Calculated properties

According to r2SCAN+rVV10, TlCaYSe3 in Imm2 has a V/N of 27.4 Å3/atom.
According to r²SCAN, CaIrSn2 in Cmcm has a V/N of 22.2 Å3/atom.
According to r2SCAN+rVV10, ThIr2PtB2 in Cmmm has a V/N of 14.0 Å3/atom.
According to r²SCAN, Tl4SnS4 in P-421c has a V/N of 31.4 Å3/atom. Experiment gives Tl4SnS4 (P21/c) a volume of 28.52 Å³/atom (293 K, diffraction).